{"compound": "tetragonal Li2Ru2Ge2B", "space_group": "I4mm", "method": "r2SCAN", "V/N [Å3/atom]": 15.6}
{"compound": "orthorhombic Y2Mg3Ni2", "space_group": "Cmmm", "method": "r2SCAN", "D(EF) [per eV per atom]": 0.63}
{"compound": "MoPt2", "space_group": "Immm", "method": "PBEsol + spin-orbit coupling", "Eliashberg coupling constant λ": 0.44, "partial λ of the lowest three phonon branches relative to λ_tot [%]": 42, "critical temperature for superconductivity [K]": 0.59, "Tc^aniso [K]": 1.8, "McMillan superconducting critical temperature [K]": 0.66, "critical temperature Tc estimated with the Allen–Dynes equation [K]": 0.67}
{"compound": "tetragonal Ta3W2Rh", "space_group": "P4/mmm", "method": "r2SCAN", "ε2^inter(0.5 eV)": 65, "ε2^inter(0.75 eV)": 62, "ε2^inter(1 eV)": 55, "ε2^inter(1.25 eV)": 44, "ε2^inter(1.5 eV)": 37, "ε2^inter(2 eV)": 33}
{"compound": "Sc3Fe", "space_group": "Cmcm", "method": "r2SCAN", "elastic stiffness constant C44 [GPa]": 28.3, "elastic stiffness constant C55 [GPa]": 40.2, "elastic stiffness constant C66 [GPa]": 46.6}
{"compound": "WMoCo2", "space_group": "Cmmm", "method": "vdW-DF2", "frequency of the lowest Γ-point optical mode (negative values denote imaginary frequencies) [1/cm]": 53.96}
{"compound": "MnFe2ZnN", "space_group": "P4/mmm", "method": "MACE-MPA-0 (machine-learned potential)", "frequency of the lowest Γ-point optical mode (negative values denote imaginary frequencies) [1/cm]": 121.6}
{"compound": "monoclinic Ca(N2H4)2(BH4)2", "space_group": "C2/m", "method": "HSE06", "computed electronic band gap [eV]": 7.24}
{"compound": "orthorhombic PbGe3", "space_group": "Cmcm", "method": "LDA", "remark": "doubtful: it includes the strain energy of another functional's geometry", "formation enthalpy [eV per atom]": 0.16}
{"compound": "orthorhombic V12RuGe3", "space_group": "Pmmm", "system": "neutral vanadium antisite on the Ge site (site 1 of 2), 32-atom cell", "method": "r2SCAN", "mean radial displacement of the defect's first coordination shell (positive outward) [Å]": -0.014, "largest displacement magnitude among host-lattice atoms [Å]": 0.030}
{"compound": "monoclinic C4H7I2NTe2", "space_group": "Cc", "system": "+1.2% uniaxial strain along [001]", "method": "HSE06", "distance from iodine to the furthest atom in its first coordination sphere [Å]": 3.598, "mean transverse normal strain [%]": -0.114}
{"compound": "tetragonal CaPdCuGa2", "space_group": "I-4m2", "system": "at 10 GPa", "method": "PBEsol", "V/N [Å3/atom]": 16.2}
{"compound": "hexagonal-diamond Ge", "space_group": "P63/mmc", "system": "+0.8% biaxial strain in the (0001) plane", "method": "GFN1-xTB (tight binding)", "V/N [Å3/atom]": 24.6, "experiment": "unstrained Ge (Fd-3m): volume = 22.63 Å³/atom (diffraction)"}
{"compound": "Fe7Co", "space_group": "P2/m", "method": "r2SCAN", "remark": "metallic, and in good metals electrons carry most of the heat", "K/G": 2.56, "longitudinal acoustic velocity [km s⁻¹]": 5.88, "transverse speed of sound [km s⁻¹]": 2.98, "average speed of sound [km s⁻¹]": 3.34, "Debye temperature θD [K]": 439, "minimum phonon thermal conductivity [W/m-K]": 1.3}
{"compound": "trigonal Rb2K6Au2O", "space_group": "P-31m", "method": "r2SCAN", "light transmittance τv of a 10 nm layer [%]": 90, "width of the hyperbolic frequency range [eV]": 0.00, "mean interband ε″ (800–2500 nm)": 8.9}
{"compound": "anorthite (CAS2)", "space_group": "P-1", "system": "Si antisite on the Al site, site 2i at 0.38 0.43 0.81, in the growth that favours it most", "method": "r2SCAN with HSE06 band edges", "formation energy at the VBM for charge state +1 [eV]": -4.11, "formation energy at the VBM for charge state -1 [eV]": 7.77}